Simulation summary

With r2SCAN, we obtain for NbW2MoB4 (niobium tungsten molybdenum boride) in Amm2 a volume of 11 Å³ per atom.
Calculations on CsBaUSe4 (cesium barium uranium selenide) in Cmcm with r2SCAN+rVV10 yield a quadrupole coupling size (Ba) of 23.1 MHz and a highest NQR line (Ba) of 11.6 MHz.
Calculations on LaCN2F in Cmcm with PBEsol yield an elastic Debye temperature of 402.9 K.
With HSE06, we obtain for a pair made of a substitutional titanium impurity at the zirconium site and a substitutional carbon impurity at the oxygen site in monoclinic ZrO2 a binding energy (positive if they attract) (Fermi level at mid-gap) of 1.20 eV and a binding energy (positive if they attract) (between neutral defects) of 0.96 eV.
Calculations on MnPt12Zn3 in P4/mmm with r2SCAN yield a sizes of spin moments (with spin-orbit coupling, Mn) of 4.01 μB and a net spin moment (with spin-orbit coupling) of 4.13 μB per formula unit.
With r2SCAN, we obtain for BaPdAgSn2 intermetallic in I-4m2 a field gradient Vzz (Ba) of -0.94 ×10²¹ V/m², a field gradient's asymmetry (Ba) of 0.00, a quadrupole coupling size (Ba) of 5.35 MHz, a highest NQR line (Ba) of 2.67 MHz, a field gradient Vzz (Pd) of 2.16 ×10²¹ V/m² and a field gradient's asymmetry (Pd) of 0.00.
With r2SCAN, we obtain for Ti2Cr4Ga3C3 (titanium chromium gallium carbide) in C2/c a formation energy of -0.4 eV per atom.
With PBEsol, we obtain for a substitutional bromine impurity at the oxygen site (3-fold site) in B2O3-II (1/18 substitution) a net spin moment of the cell of 1 μB and a largest spin moment on one atom of 0.131 μB.
With r2SCAN+U+rVV10, we obtain for K2AgFeCl6 (potassium silver iron chloride) in P2_1/c a nearest neighbours (Fe–Cl) of 2.40 Å, a nearest neighbours (Ag–Cl) of 2.67 Å and a nearest neighbours (K–Cl) of 3.10 Å.
Calculations on FeRh2In in R-3m (+2% biaxial strain in the (0001) plane) with r2SCAN (remark: not the ground state) yield a magnetic moment of 0.0 μB per atom.
Calculations on Li2Pb2US6 in C2/m with r2SCAN+rVV10 yield a formation energy of -1.1 eV per atom.
With SevenNet-0 (machine-learned potential), we obtain for MoRuCo2 in I4/mmm (remark: doubtful: it relaxed to a cell whose proportions differ from the given one's by over 8%) a bulk modulus of 277 GPa.
Calculations on Al2SbAs in P-4m2 with r2SCAN+rVV10 yield an electrons per atom (filled shells, Al 3p) of 1.8, an electrons per atom (filled shells, Sb 5s) of 1.4, a band centre from the valence band top (filled shells, Sb 5s) of -9.34 eV, an electrons per atom (filled shells, Sb 5p) of 3.7, a band centre from the valence band top (filled shells, Sb 5p) of -2.43 eV and an electrons per atom (filled shells, As 4s) of 1.4.
Calculations on PrCuSe2 in P21/c with r2SCAN yield a volume of 23 Å³ per atom. Experimentally, PrCuSe2 (P21/c) has a volume of 22.32 Å³/atom (diffraction).
With r2SCAN, we obtain for LaY2Au3 intermetallic in P4/mmm a resistivity times mean free path along worst axis of 20.8 ×10⁻¹⁶ Ω m².
With r2SCAN+rVV10, we obtain for Ga4Mg2O2S5Cl2 in P3m1 a volume of 19 Å³ per atom.